Computed values

| Crystal | Space group | Case | Method | Volume [Å³/atom] | measured |
|---|---|---|---|---|---|
| cubic Li1 Ni1 Sc1 Si1 | F-43m | (001) plane strained biaxially by +1.2% | rev-vdW-DF2 | 13 | - |
| arsenopyrite-type FeAsTe | - | - | DFT-PBEsol | 17 | - |
| orthorhombic Fe1 Si2 Ti1 | Immm | - | DFT-r2SCAN | 13 | Fe1 Si2 Ti1 (Pbam): volume 13.05 Å³/atom (diffraction) |
| monoclinic C18H8N4O2 | C2/m | at p = 1.5 GPa | r2SCAN+D3(BJ) | 9 | C18H8N4O2 (C2/m) at ambient pressure: volume 10.04 Å³/atom (296 K, diffraction) |
| tetragonal Al2 Mg1 Ni3 | P4/mmm | - | DFT-r2SCAN | 12 | - |
| tetragonal Ag1 P3 Pt4 Sr2 | P-4m2 | - | DFT-r2SCAN | 19 | - |
| monoclinic Ca2 O6 Pb1 Sn1 | P21/c | - | DFT-PBEsol | 13 | - |
| rhombohedral Al4 Co1 Pt3 | R3 | at p = 4.5 GPa | DFT-r2SCAN | 14 | - |
| monoclinic Am4 Cu4 K2 S9 | C2/m | - | DFT-r2SCAN | 22 | - |
| orthorhombic Al2 As1 In3 N4 | Imm2 | (001) plane strained biaxially by +1.6% | PET-MAD-S 1.6 (machine-learned potential) | 15 | - |
| tetragonal Ba1 Ce2 Co1 S5 | I4/mcm | - | DFT-r2SCAN | 23 | volume 23.47 Å³/atom (diffraction) |
| MoAt3 | P63/mcm | - | r2SCAN+rVV10 | 39 | - |
| tetragonal Cu3 Zr5 | P4/mmm | - | DFT-r2SCAN | 19 | - |
| tetragonal Si1 Ta1 Y1 | P4/nmm | - | DFT-r2SCAN | 21 | - |
| CaMgTl2I6 | Pm | - | rVV10 | 39 | - |
| monoclinic As4 Ta3 W1 | Cc | - | DFT-PBEsol | 17 | - |
| monoclinic B3 Ba4 La1 O10 | Cm | - | DFT-r2SCAN | 17 | - |
| Ba2GeN2 | Cmce | - | DFT-r2SCAN | 22 | - |
| tetragonal Pd8 Ti1 | I4/mmm | - | MEAM (force field) | 15 | - |
| Mo2STe3 | P3m1 | +3% biaxial strain in the (0001) plane | DFT (LDA) | 23 | - |
| orthorhombic O7 Rh1 Sm3 | Cmcm | - | DFT-r2SCAN | 13 | - |
| Sn3O4 | Pca21 | - | r2SCAN+rVV10 | 16 | - |
| triclinic Cu4 Ge1 Zn1 | P-1 | - | DFT-PBEsol | 12 | - |
| tetragonal Ni3 Pd1 | I4/mmm | - | DFT-HSE06 | 12 | - |
| triclinic Cl8 Li2 Pb1 Ru1 | P-1 | - | r2SCAN+rVV10 | 24 | - |
| monoclinic K2 Se1 Sn1 Te1 | P21/m | - | DFT-PBEsol | 38 | - |
| cubic ordered Hf0.5Ti0.5Ru | Fm-3m | (001) plane strained biaxially by +1.2% | SevenNet-0 (machine-learned potential) | 16 | - |
| rhombohedral Bi1 I6 Li2 Rb1 | R-3 | - | r2SCAN+rVV10 | 42 | - |
| orthorhombic tellurium(IV) fluoride | C2221 | NM calculation | r2SCAN+rVV10 | 15 | TeF4 (P212121): volume 16.07 Å³/atom (diffraction) |
| monoclinic Ge1 In2 S4 Sn1 | P2/m | - | DFT-HSE06 | 22 | - |
| tetragonal Mg2 N1 Sn1 Y1 | P4/mmm | - | DFT-r2SCAN | 18 | - |
| triclinic C30H30N8O6 | P-1 | - | r2SCAN+rVV10 | 9 | - |